compound  space group  functional  atomic volume [Å³ per atom]  expt.
Pt3Ga5As  I-4m2  GGA-PBEsol  17.6  -
Rh2FeGe  I4/mmm  r²SCAN  13.5  -
pyrite-type PbO$_{2}$  -  GGA-PBE  13.5  PbO2 (P42/mnm): volume = 13.88 Å³/atom (diffraction)
NiAs-type SnCu  P6$_{3}$/mmc, no. 194  DFT-LDA  17.7  volume = 19.33 Å³/atom (diffraction)
NSCl  Immm, no. 71  r2SCAN+rVV10  23.8  -
KNa  Pm-3m, no. 221  PET-OMAD-S (machine-learned potential)  52.4  -
TlAl(SO$_{4}$)$_{2}$  R-3m, no. 166  r²SCAN  14.2  -
TiWMoAl  F-43m, no. 216  GGA-PBEsol  15.3  -
YZnAsO  R-3m  r²SCAN  17.4  -
Ti$_{3}$PdPt$_{2}$Sn$_{3}$  P3m1, no. 156  r²SCAN  19.7  -
B3 AlSb  -  GGA-PBEsol  29.3  volume = 28.86 Å³/atom (diffraction)
Gd$_{2}$SnO$_{2}$Br$_{4}$  Imm2, no. 44  r2SCAN+rVV10  24.0  -